Computed values

Within r²SCAN, NaMg3AlMo5O20 (P-1) is found to have a bulk modulus B_0 of 69 GPa.

AgCuTiTe3 (C2/m) was studied in HSE, where its theoretical VBM–CBM gap equals 0.60 eV.

An interstitial H atom (H_i) in Sr2TiO(PO4)2 (Cc) was studied in HSE (remark: further charges may be stable), where its donor level (+/0) above E_v equals 3.53 eV and its donor level (+/0) below E_c equals 1.00 eV.

Within r²SCAN, ZrNb2Fe4Ni (R3m) is found to have a volume of 14.2 A^3/atom.

Within r²SCAN, Zr3Rh2IrGa3 (P-62m) is found to have an interband part of Im ε(ω) at a photon energy of 0.5 eV of 78, an interband part of Im ε(ω) at a photon energy of 0.75 eV of 33, an interband part of Im ε(ω) at a photon energy of 1 eV of 22, an interband part of Im ε(ω) at a photon energy of 1.25 eV of 16, an interband part of Im ε(ω) at a photon energy of 1.5 eV of 11 and an interband part of Im ε(ω) at a photon energy of 2 eV of 21.

KInBiH (P3m1) was studied in GGA-PBEsol, where its bulk modulus B_0 equals 20 GPa.

Within vdW-DF2, a neutral B interstitial in Ba3Ti2InO9 (P-3m1) (30-atom cell, from the pure elements) (remark: doubtful: it includes the strain energy of another functional's geometry) is found to have a ΔE_f of -1.47 eV.

TaAl7 (Fm-3m) was studied in r²SCAN, where its theoretical VBM–CBM gap equals 0.00 eV.

RbZn4P3 (P4/mmm) was studied in r²SCAN, where its theoretical density equals 4.43 g/cm^3, its decomposition energy (negative if stable) equals -19 meV/atom and its cohesive energy equals 2.51 eV/atom.

Within Boltzmann equation in the hybrid HSE06, Ca2InOsO6 (P21/c) is found to have an off-diagonal share of the lattice thermal conductivity at 300 K in an HSE06 BTE calculation of 10.00 % and a mean relative phonon linewidth at 300 K (BTE, HSE06) of 2.30 %.

Al on Zn's site in chalcopyrite ZnSiAs2 (I-42d) was studied in HSE (remark: further charges may be stable), where its donor level (+/0) above E_v equals 1.74 eV and its donor level (+/0) below E_c equals 0.03 eV.

The (42-3) surface plane of Cr5S8 (C2/m) was studied in r²SCAN, where its surface energy equals 0.66 J/m².

Within r²SCAN, the (001) surface of Tb2Ni2In (Cmmm) (ending in Ni2In over 2 Tb) is found to have a work function of 4.37 eV.

D022 TaAl3 (I4/mmm) was studied in HSE06 with spin–orbit coupling, where its undoped electrical conductivity over relaxation time along the a axis at 300 K equals 59 ×10¹⁸ per Ω m s, its undoped electrical conductivity over relaxation time along the a axis at 600 K equals 64 ×10¹⁸ per Ω m s, its undoped electrical conductivity over relaxation time along the a axis at 900 K equals 69 ×10¹⁸ per Ω m s, its σ_c/τ (undoped, 300 K) equals 35 ×10¹⁸ per Ω m s, its σ_c/τ (undoped, 600 K) equals 46 ×10¹⁸ per Ω m s and its σ_c/τ (undoped, 900 K) equals 58 ×10¹⁸ per Ω m s.

Within r²SCAN, Ta2CN (P4/mmm) is found to have a bare Drude plasma energy of 9.32 eV, a lowest principal unscreened plasma frequency of 9.20 eV, a plasmonic figure of merit −ε′/ε″ at 633 nm of 2.7, an opaque-surface solar absorptance α_sol of 16 %, a T_vis of a 10 nm film of 36 % and a width of the energy range where the principal components of Re ε differ in sign of 0.00 eV.

CdCl2 (R-3m) (geometry from r2SCAN plus rVV10 nonlocal correlation) was studied in r2SCANh, where its theoretical lowest direct bandgap equals 5.12 eV. When it is measured, the band gap is 6.4 eV (single crystal, near-normal-incidence reflectance).

La3BiO6 (Ibca) was studied in r²SCAN, where its theoretical density equals 6.63 g/cm^3, its decomposition energy (negative if stable) equals 56 meV/atom and its cohesive energy equals 6.17 eV/atom.

Within r²SCAN, NbNi3Zn2 (P4/mmm) is found to have an EFG V_zz (Nb) of -3.35 ×10²¹ V/m², a η_Q(Nb) of 0.00, a Nb quadrupolar coupling constant C_Q (absolute value) of 25.9 MHz, a max. NQR freq. (Nb) of 4.32 MHz, an EFG V_zz (Zn) of -0.23 ×10²¹ V/m² and a η_Q(Zn) of 0.00.

The (10-11) surface plane of Sc2Ni3Ir (R-3m) (NM calculation) was studied in r²SCAN, where its surface energy equals 2.19 J/m².

K3Ho(PO4)2 (P21/m) was studied in r²SCAN (remark: without LO-TO splitting), where its highest optical phonon frequency at Γ equals 1111 cm^-1.

AuSbSn (F-43m) was studied in LDA (remark: without LO-TO splitting), where its highest optical phonon frequency at Γ equals 103 cm^-1.

Mn2Ru4GaGe (R-3m) was studied in r2SCAN with spin–orbit coupling, where its magnetic anisotropy constant K equals 1.17 MJ/m³ and its magnetocrystalline anisotropy energy equals 0.39 meV per magnetic atom.

Within r²SCAN, Sr2Mn2O4Se (Pnma) (at 300 K) is found to have a lattice thermal conductivity along the a axis within a single 100 nm grain of 2.9 W m-1 K-1, a grain-interior phonon thermal conductivity parallel to b at 100 nm grain size of 2.3 W m-1 K-1 and a lattice thermal conductivity κ_L of an individual 100 nm crystallite along the c axis of 1.7 W m-1 K-1.

GdGa (Cmcm) was studied in r²SCAN, where its saturation magnetic polarisation J_s equals 1.83 T and its P(E_F) equals -16 %.

orthorhombic ZnSb (Pbca) was studied in rev-vdW-DF2, where its C33 equals 88.3 GPa, its C44 equals 19.1 GPa and its C66 equals 30.9 GPa.

C38H22Br2N2O6Zn (P-1) was studied in r2SCAN+rVV10, where its energy above the hull (EAH) equals 263 meV/atom, its cohesive energy equals 5.42 eV/atom and its theoretical density equals 1.85 g/cm^3.

Ba2GaSn3 (Cm) was studied in r²SCAN, where its volume equals 34.0 A^3/atom.

Rb2Pt(IO3)6 (R-3) (T/K = 600) was studied in r²SCAN, where its percentage ratio of third-order to harmonic forces under classical thermal sampling equals 23, its four-phonon scattering as a percentage of all scattering of heat-carrying phonons equals 17 and its percentage of κ_lat carried by phonon coherences equals 48.

Within r²SCAN, La2Pd3Ga2 (Cmcm) is found to have a modulus of rigidity of 15 GPa and a Young modulus of 44 GPa.

Y4ScCu5 (P4/mmm) was studied in r²SCAN, where its elastic stiffness C11 equals 129 GPa, its elastic stiffness C12 equals 52.8 GPa, its elastic stiffness C13 equals 52.1 GPa, its elastic stiffness C33 equals 133 GPa, its elastic stiffness C44 equals 37.3 GPa and its elastic stiffness C66 equals 41.2 GPa.

Within HSE06+BSE, H2Zn2O3 (P-3m1) is found to have a n(589 nm) with excitonic effects of 1.974.

Within r²SCAN, CuIn2Si2N5 (Pbcn) is found to have a formation energy of -0.58 eV/atom.